DFT results

SnPtS3 [Pnma] by HSE06+D3 → volume 19.4 Å^3/atom
vacancy-ordered double perovskite Cs2SnCl6 [Fm-3m], +1% biaxial strain in the (001) plane by SevenNet-0 (machine-learned potential) → volume 35.0 Å^3/atom; vs experiment: unstrained Cs2SnCl6 (Fm-3m): volume = 30.78 Å³/atom (diffraction)
Ga2AlN3 [P3m1], +1% biaxial strain in the (0001) plane by DFT (PBEsol) → volume 11.3 Å^3/atom
AlTi2N MAX phase by DFT (r2SCAN) → volume 13.1 Å^3/atom
diamond (C), +1% biaxial strain parallel to (001) by DFT (PBE) → volume 5.8 Å^3/atom; vs experiment: unstrained C (Fd-3m): volume = 5.67 Å³/atom (313 K, diffraction)
HoCs3S3 [C2/m] by r2SCAN+rVV10 → volume 39.3 Å^3/atom
Cu2Sc [I4/mmm] by DFT (PBE) → volume 15.3 Å^3/atom
NaH4BO4 [C2] by DFT (r2SCAN) → volume 7.8 Å^3/atom; vs experiment: NaH4BO4 (P21/c): volume = 8.88 Å³/atom (diffraction)
B2NP [P-4m2], -1.5% biaxial strain parallel to (001) by DFT (PBEsol) → volume 8.3 Å^3/atom
RbO3Cl [R3m] by optB88-vdW → volume 17.1 Å^3/atom; vs experiment: volume = 17.51 Å³/atom (diffraction)
Ni3Sc2S2 [R-3m] by DFT (PBEsol) → volume 14.5 Å^3/atom
RhSrSi [P4/nmm] by DFT (r2SCAN) → volume 24.8 Å^3/atom